Calculated properties

Compound; Space group; Case; Functional; Result; experiment
radium calcium bromide Ra2CaBr6; P-62m; -; r²SCAN+rVV10, harmonic; "min. optical phonon freq. at Γ (DFT-r2SCAN, neg. if imag.) 53 1/cm; max. phonon frequency at q = 0 (r2SCAN, without NAC) 150 1/cm; r2SCAN minimum phonon frequency ω_min over cell-doubling modes (< 0 if imaginary) -9 1/cm; max. phonon freq. (r2SCAN) 189 1/cm"; -
HfZrTi2Ge4; P2/m; 2 + 2 superlattice; TPSS; calculated E_gap 0.00 eV; -
gallium aluminum nitride GaAlN2; R3m; -; r2SCAN; calculated E_g^dir 3.193 eV; -
manganese iron sulfide Mn5Fe2S8; P-4; -; r²SCAN+rVV10; "highest magnetic moment on any atom 4.09 μB; volume magnetization μ_0M 0.19 T; E(lowest non-FM order) − E(FM) -369 meV per magnetic atom"; -
Mn3PO7; R3m; -; AM05; magnetic moment per atom 1.09 Bohr magnetons per atom; -
1T-TiTe2; P-3m1; sheet, 5 layers; LDA; cleavage energy 0.47 J m⁻²; -
rubidium iron fluoride Rb2FeF5; Pnma; -; r²SCAN+U; E_f -2.92 eV atom⁻¹; -
Mg4CuTl5 intermetallic; P4/m; -; PBEsol; magnetic moment per atom 0.00 Bohr magnetons per atom; -
LiMnB4; P6/mmm; -; r2SCAN; "ρ 3.46 g/cm^3; energy relative to the most stable decomposition products 100 meV/atom; cohesive energy 5.17 eV atom⁻¹; DOS at E_F 0.23 per eV per atom"; -
ClCuHgSe; Pbam; -; HSE06; calculated smallest direct band-gap energy E_g,dir 1.59 eV; -
Ge4Mg3O12Pd; P1; -; r2SCAN; E_f -2.01 eV atom⁻¹; -
NaTl-type AlLi; -; -; PBE; compression modulus 48 GPa; -
NaBrF2; I-4m2; -; PBE; magnetic moment per atom 0.00 Bohr magnetons per atom; -
F2OTe; Cmcm; -; r2SCAN; cell volume per atom 13.8 A^3/atom; F2OTe (P21): volume = 15.07 Å³/atom (diffraction)
indium gallium arsenide InGaAs2; Cm; uniaxially strained by +1.6% along [010]; HSEsol; calculated E_g^dir 0.624 eV; unstrained Ga0.5In0.5As (alloy, F-43m): band gap = 0.81 eV
bismuth uranium oxide Bi2UO6; P-3m1; element: O; r²SCAN, initial state alone; "average oxygen 1s XPS binding energy (initial-state estimate) 527.48 eV; site-to-site spread (max − min) of O 1s binding energies in the initial-state approximation 0.37 eV"; -
CoCuAg2 intermetallic; Fm-3m; -; EAM (force field); cell volume per atom 14.5 A^3/atom; -
gadolinium rhodium boride Gd2Rh6B; Fm-3m; -; r2SCAN; "ρ 11.35 g/cm^3; energy relative to the most stable decomposition products -18 meV/atom; cohesive energy 5.91 eV atom⁻¹; DOS at E_F 0.66 per eV per atom"; -
Ge8SSe7; Cm; -; optB88-vdW; effective mass of electrons 0.24 mₑ; -
cadmium titanium sulfide CdTiS3; I-42d; -; r²SCAN with independent particles and HSE06's gap, at long wavelengths; "long-wavelength birefringence in the independent-particle approximation 0.023; index of refraction n(λ → ∞) at the independent-particle level 2.45"; -
O8SiSn3; Immm; (001) biaxial strain, ε = +1.5%; PBEsol; calculated E_g^dir 1.121 eV; -
NiAgAl intermetallic; I4mm; -; PBEsol; "min. optical phonon freq. at Γ (imag. as negative) 140.7 1/cm; phonon-limited basal-plane resistivity at 300 K 7.063 uOhm cm; ρ_c (phonon-limited, 300 K) 8.822 uOhm cm; total EPC strength λ 0.272; electron mean free path (EMFP) at 300 K 12.85 nm"; -
GeSi3; R3m; (0001) biaxial strain, ε = +1.2%; RPBE; calculated E_g^dir 0.903 eV; -
O2SSc2; P-3m1; -; r²SCAN+rVV10; "ρ 3.81 g/cm^3; cohesive energy 6.83 eV atom⁻¹"; -